rev-vdW-DF2 run on PdSe6I2 (space group No. 2) finished: ΔEf = -0.07 eV per atom
GGA-PBE run on ScNi intermetallic (space group No. 221) finished: spin polarization P of the electric current (P < 0 for minority spin) = 0.0 %
optB86b-vdW run on LiTaN2 (space group R-3m) finished: average volume per atom = 10.4 Å³/atom
r²SCAN+rVV10 run on Na3WCl6 (space group P21/c) finished: maximal altermagnetic spin-splitting energy = 0.02 eV, mean altermagnetic band splitting = 0.003 eV, stabilization energy of the best altermagnetic state over the best non-altermagnetic state = 0.1 meV per magnetic atom
HSE06@PBE run on Ge3Si3N8 (space group No. 174), C_N (next to 1 Ge and 2 Si), 12.5% C finished: calculated widest DOS gap near the Fermi level EF = 1.761 eV, calculated energy gap between occupied and unoccupied states = 1.481 eV, total spin moment per cell = 1 μB, largest atomic spin magnetic moment = 0.231 μB
GW (G₀W₀@PBE) run on half-Heusler HfCoBi finished: calculated lowest direct bandgap = 1.708 eV
GGA-PBEsol run on Na6Si2O7 (space group No. 148) finished: average volume per atom = 12.2 Å³/atom
EAM (force field) run on Cu, at 3 GPa finished: average volume per atom = 11.6 Å³/atom [measured: Cu (Fm-3m) at ambient pressure: volume 11.81 Å³/atom (diffraction)]
GGA-PBEsol run on GaIn2P3 (space group P3m1) finished: ΔEf = -0.24 eV per atom
r2SCAN meta-GGA run on iron chromium sulfide Fe3Cr5S12 (space group No. 1) finished: maximum local magnetic moment = 3.57 μB, saturation magnetisation μ_0M_s = 0.32 T, E(lowest non-FM order) − E(FM) = -132 meV per magnetic atom
r2SCAN meta-GGA run on Hf2Zr2In intermetallic (space group No. 65) finished: average volume per atom = 22.2 Å³/atom
r2SCAN meta-GGA run on tantalum iron phosphide TaFeP (space group No. 62) finished: highest Γ-point phonon frequency without LO–TO splitting = 437 cm⁻¹, lowest optical phonon frequency = 114 cm⁻¹, RMS phonon frequency = 286 cm⁻¹
r²SCAN+D4 run on CdCl2-type CdBr2 finished: layer exfoliation energy = 9.6 meV Å⁻²
r²SCAN+rVV10 run on KAs2O3I (space group R3m) finished: total magnetic moment per atom = 0.00 μB per atom
r²SCAN+rVV10 run on barium phosphide Ba5P4 (space group No. 64) finished: ΔEf = -1.29 eV per atom
phonons alone in r²SCAN, at 300 K run on SrPd2Ag3 intermetallic (space group No. 38) finished: mean free path of conduction electrons at 300 K with the r2SCAN meta-GGA = 25.6 nm